| crystal | symmetry | system | experimental value | theory | remark | result |
|---|---|---|---|---|---|---|
| PdInF₆ | P1̄, #2 | ε = +2.4% along [100], all other strain components zero | - | DFT-PBEsol | doubtful: the average over energy may be far from the value at the Fermi level itself, and can even change the other way | density of states within about 0.2 eV of the Fermi energy 0.559 states/eV per atom |
| TiTaWAg | P4mm, #99 | - | - | optB88-vdW | - | density of states within about 0.2 eV of the Fermi energy 1.016 states/eV per atom; mean carrier speed at the Fermi energy 3.261 10⁵ m/s |
| NiCo₂Ir₂ZnGa₂ | P4mm, #99 | - | - | BEEF-vdW | - | density of states within about 0.2 eV of the Fermi energy 0.525 states/eV per atom; spin polarization around the Fermi energy -38.02 %; largest single-site spin moment (m_max) 0.972 μ_B |
| NbMoW5 | Cm | +1.5% biaxial strain in the (001) plane | - | DFT-PBEsol | doubtful: it relaxed to a cell whose proportions differ from the given one's by over 8% | density of states within about 0.2 eV of the Fermi energy 0.421 states/eV per atom; strain energy Es 10.13 meV per atom; mean in-plane normal stress in the tension-positive convention 7.095 GPa |
| TiNi₂ | Cmcm, #63 | +2% uniaxial strain parallel to [010] | - | DFT (LDA) | doubtful: the average over energy may be far from the value at the Fermi level itself, and can even change the other way | density of states within about 0.2 eV of the Fermi energy 0.895 states/eV per atom |
| Co₂Fe₂Ni₃ | Cm, #8 | in the Co₂Pd₂Ni₃ lattice | - | hybrid DFT (HSE06) | - | density of states within about 0.2 eV of the Fermi energy 0.293 states/eV per atom; spin polarization around the Fermi energy -18.23 %; largest single-site spin moment (m_max) 3.448 μ_B |
| FeCuN | P4/nmm, #129 | under 12 GPa pressure | - | HISS | - | density of states within about 0.2 eV of the Fermi energy 0.237 states/eV per atom; spin polarization around the Fermi energy -15.05 %; largest single-site spin moment (m_max) 3.867 μ_B |
| PbSnCdTe3 | Imm2 | - | - | DFT (r2SCAN) | - | density of states within about 0.2 eV of the Fermi energy 0.113 states/eV per atom |
| C49 HfSi2 | Cmcm | +1% biaxial strain in the (010) plane | - | r2SCAN+rVV10+SOC | - | density of states within about 0.2 eV of the Fermi energy 0.226 states/eV per atom; strain energy Es 3.069 meV per atom; mean in-plane normal stress in the tension-positive convention 3.097 GPa |
| PdSbAs | Pmn2₁, #31 | - | - | DFT-PBEsol | - | density of states within about 0.2 eV of the Fermi energy 0.419 states/eV per atom; arithmetic mean of the Voigt and Reuss shear moduli 35.01 GPa; VRH-averaged elastic modulus E 94.89 GPa; νH 0.355; longitudinal wave speed cL in a polycrystal 4.402 km s⁻¹; aggregate shear-wave velocity VS 2.086 km s⁻¹ |
| Bi₂SbTe | R3̄m, #166 | - | - | SOGGA | - | density of states within about 0.2 eV of the Fermi energy 0.648 states/eV per atom; mean carrier speed at the Fermi energy 10.08 10⁵ m/s |
| Ti₃Co₄Cu | R3̄m, #166 | - | - | rMS-RPBEl | - | density of states within about 0.2 eV of the Fermi energy 0.774 states/eV per atom |
| In2BiTe | P4/mmm | on the lattice of In2BiSe | - | r2SCAN+SOC | - | density of states within about 0.2 eV of the Fermi energy 0.340 states/eV per atom; mean carrier speed at the Fermi energy 9.409 10⁵ m/s |
| MnCo3 | P-6m2 | on the lattice of WCo3 | unstrained Co0.75Mn0.25 (alloy, Fm-3m): ordered moment 0.6 μB (for Co, average moment) | r2SCAN+SOC | - | density of states within about 0.2 eV of the Fermi energy 0.913 states/eV per atom; largest single-site spin moment (m_max) 3.529 μ_B; highest atom-resolved orbital moment mL in absolute value 0.094 μ_B |
| CsNbCl3 | P63/mmc | on the lattice of CsVCl3 | - | rSCAN | doubtful: the k-mesh, or the interpolation on it, may be too coarse | density of states within about 0.2 eV of the Fermi energy 0.572 states/eV per atom |
| MgLa2Cu2 | P4/mbm | (101) surface, 3.5 Å film | - | hybrid DFT (HSE06) | - | density of states within about 0.2 eV of the Fermi energy 0.870 states/eV per atom |
| MnCoGe | Pnma | (010) surface, 7.4 Å film | - | r2SCAN+rVV10 | - | density of states within about 0.2 eV of the Fermi energy 0.513 states/eV per atom; spin polarization around the Fermi energy -5.17 %; largest single-site spin moment (m_max) 3.877 μ_B |
| AgErS₂ | R3̄m, #166 | in the KErS₂ lattice | - | WC | - | density of states within about 0.2 eV of the Fermi energy 4.076 states/eV per atom; mean carrier speed at the Fermi energy 0.277 10⁵ m/s; spin polarization around the Fermi energy -97.46 %; largest single-site spin moment (m_max) 2.660 μ_B |
| LaY₂RhPd₂Sn₃ | Amm2, #38 | - | - | LAK | - | density of states within about 0.2 eV of the Fermi energy 0.439 states/eV per atom |
| Mg₂RuIn | P6₃/mmc, #194 | - | - | DFT-PBEsol | - | density of states within about 0.2 eV of the Fermi energy 0.516 states/eV per atom |
| Y₃Pt₂Zn | P4/mmm, #123 | in the Y₃Co₂Zn lattice | - | DFT (LDA) | - | density of states within about 0.2 eV of the Fermi energy 0.691 states/eV per atom |
| MnNiO₂ | Cmmm, #65 | under 8 GPa pressure | - | DFT-PBEsol | - | density of states within about 0.2 eV of the Fermi energy 0.682 states/eV per atom; spin polarization around the Fermi energy 11.77 %; largest single-site spin moment (m_max) 3.728 μ_B |
| Ti2Pb | Cmcm | - | - | MS-PBEl | - | density of states within about 0.2 eV of the Fermi energy 1.199 states/eV per atom |
| Rb₂CuPo₂ | Ibam, #72 | +1.5% equibiaxial strain in (001) | - | DFT-PBEsol | - | density of states within about 0.2 eV of the Fermi energy 0.852 states/eV per atom; strain energy Es 1.551 meV per atom; mean in-plane normal stress in the tension-positive convention 0.457 GPa |
| GePoTe | P2₁/m, #11 | - | - | LDA+SOC | doubtful | density of states within about 0.2 eV of the Fermi energy 0.379 states/eV per atom |
| SiBiS | C2/m, #12 | - | - | rev-vdW-DF2 | - | density of states within about 0.2 eV of the Fermi energy 0.135 states/eV per atom |
| VGeAs | I4mm | - | - | DFT-PBEsol | - | density of states within about 0.2 eV of the Fermi energy 0.566 states/eV per atom; mean carrier speed at the Fermi energy 3.529 10⁵ m/s |
| Co₂Ga₃ | P3̄m1, #164 | +1% uniaxial strain parallel to [0001] | - | DFT-PBEsol | - | density of states within about 0.2 eV of the Fermi energy 0.839 states/eV per atom; strain energy Es 1.143 meV per atom; longitudinal stress in uniaxial tension (+) or compression (−) 2.787 GPa |
| β-Ti₃Au | Pm3̄n, #223 | - | - | MS2 | - | density of states within about 0.2 eV of the Fermi energy 0.935 states/eV per atom |
| TaW3N4 | Amm2 | - | - | DFT-PBEsol | - | density of states within about 0.2 eV of the Fermi energy 0.453 states/eV per atom; arithmetic mean of the Voigt and Reuss shear moduli 197.3 GPa; VRH-averaged elastic modulus E 507.1 GPa; νH 0.285; longitudinal wave speed cL in a polycrystal 6.393 km s⁻¹; aggregate shear-wave velocity VS 3.506 km s⁻¹ |
| FePd2Se2 | Ibam | - | - | EV93 | - | density of states within about 0.2 eV of the Fermi energy 0.429 states/eV per atom; spin polarization around the Fermi energy -12.86 %; largest single-site spin moment (m_max) 0.826 μ_B |
| CrGa₂ | P6/mmm, #191 | - | - | LDA (VWN) | - | density of states within about 0.2 eV of the Fermi energy 0.696 states/eV per atom; mean carrier speed at the Fermi energy 3.261 10⁵ m/s; spin polarization around the Fermi energy 26.95 %; largest single-site spin moment (m_max) 2.414 μ_B |